{"compound": "K₂Pt(H₂O₂)(CN)₄", "space_group": "C2/c", "method": "r2SCAN meta-GGA", "V/N [Å³ per atom]": 15.8}
{"compound": "Co₄Ti₃Mn", "space_group": "Im3̄m", "method": "PET-OMat-S (machine-learned potential)", "V/N [Å³ per atom]": 12.9}
{"compound": "Sr₃Zn₂Ga₄", "space_group": "C2/m", "method": "r2SCAN meta-GGA", "V/N [Å³ per atom]": 25.5}
{"compound": "K₂PbGeCl₆", "space_group": "R3", "method": "r2SCAN+rVV10", "V/N [Å³ per atom]": 30.2}
{"compound": "Cs", "space_group": "Fm-3m", "method": "HSEsol", "V/N [Å³ per atom]": 114.8, "observed": "Cs (Im-3m): volume = 110.45 Å³/atom (5 K, diffraction)"}
{"compound": "DyVO₄", "space_group": "I4₁/amd", "method": "PBE+U", "V/N [Å³ per atom]": 13.6, "observed": "volume = 13.42 Å³/atom (diffraction)"}
{"compound": "ordered MgCuAs₀.₂₅P₀.₇₅", "space_group": "I4mm", "method": "HSE06 hybrid DFT", "V/N [Å³ per atom]": 15.5}
{"compound": "MgFe₂O₃", "space_group": "C2/m", "system": "under an applied pressure of 3 GPa", "method": "PET-OMat-S (machine-learned potential)", "remark": "not the ground state; doubtful", "V/N [Å³ per atom]": 10.1}
{"compound": "BeCu₂Cl₄", "space_group": "I4̄2m", "system": "under an applied pressure of 16 GPa", "method": "r2SCAN+rVV10", "V/N [Å³ per atom]": 15.2}
{"compound": "NaNi₄As₃", "space_group": "P4/mmm", "method": "r2SCAN meta-GGA", "V/N [Å³ per atom]": 14.8}
{"compound": "GdAu₂Pb", "space_group": "Fm3̄m", "method": "DFT (PBEsol)", "V/N [Å³ per atom]": 22.1}
{"compound": "CsIBr₂", "space_group": "P6₃/mmc", "method": "SevenNet-l3i5 (machine-learned potential)", "V/N [Å³ per atom]": 63.2}
{"compound": "TaCo3Al2", "space_group": "P4/mmm", "method": "r2SCAN meta-GGA", "V/N [Å³ per atom]": 12.1}
{"compound": "cubic perovskite BaMoO₃", "method": "DFT (PBEsol)", "V/N [Å³ per atom]": 13.0}
{"compound": "SrIrGe", "space_group": "P213", "method": "r2SCAN meta-GGA", "V/N [Å³ per atom]": 24.0}
{"compound": "Ag₂AlIO₆", "space_group": "R3", "method": "r2SCAN+rVV10", "V/N [Å³ per atom]": 12.4}
{"compound": "Ga₂₃Si₂As₁₂P₁₁", "space_group": "Cm", "method": "HSE06 hybrid DFT", "V/N [Å³ per atom]": 21.6}
{"compound": "SrGe2Te3", "space_group": "P-3m1", "method": "MS-B86bl", "V/N [Å³ per atom]": 30.4}
{"compound": "Li₃N", "space_group": "P6/mmm", "method": "rev-vdW-DF2", "V/N [Å³ per atom]": 11.0, "observed": "volume = 11.36 Å³/atom (diffraction)"}
{"compound": "LaFeO₃", "space_group": "R3̄c", "system": "parallel spins", "method": "SOGGA", "V/N [Å³ per atom]": 11.1, "observed": "LaFeO3 (Pnma): volume = 12.10 Å³/atom (50 K, diffraction)"}
{"compound": "KFe(CO₃)(PO₄)", "space_group": "P2₁", "method": "r2SCAN+U", "V/N [Å³ per atom]": 15.4}
{"compound": "YGaN₂", "space_group": "P4̄m2", "system": "uniaxial strain ∥ [100]: -0.5%", "method": "r2SCAN meta-GGA", "V/N [Å³ per atom]": 14.6}
{"compound": "Li₂SrGeS₄", "space_group": "I4̄2m", "method": "OFR2", "V/N [Å³ per atom]": 20.4, "observed": "volume = 20.73 Å³/atom (293 K, diffraction)"}
{"compound": "In4N3Sb", "space_group": "Pm", "method": "GAM", "V/N [Å³ per atom]": 20.9}
{"compound": "La₂Ta₃Ge₄", "space_group": "P2₁/c", "method": "r2SCAN meta-GGA", "V/N [Å³ per atom]": 20.1}
{"compound": "GeTe", "space_group": "Pmmn", "method": "r2SCAN+rVV10", "V/N [Å³ per atom]": 26.7, "observed": "GeTe (Fm-3m): volume = 27.27 Å³/atom (diffraction)"}
{"compound": "TlAg₂GaSe₄", "space_group": "I4̄", "method": "r2SCAN+rVV10", "V/N [Å³ per atom]": 26.6}
{"compound": "NbTa7", "space_group": "P4/mmm", "method": "DFT (PBEsol)", "V/N [Å³ per atom]": 17.7}
{"compound": "Pd₅Ag₂Bi₂", "space_group": "C2/m", "method": "r2SCAN meta-GGA", "V/N [Å³ per atom]": 18.2}
{"compound": "La₃Zn₄Si₂", "space_group": "C2/m", "method": "r2SCAN meta-GGA", "V/N [Å³ per atom]": 22.9}
{"compound": "LaPdGeN", "space_group": "P4/nmm", "method": "DFT (PBEsol)", "V/N [Å³ per atom]": 17.1}
{"compound": "CrNi₃", "space_group": "Pmmm", "method": "DFT-LDA", "V/N [Å³ per atom]": 10.1}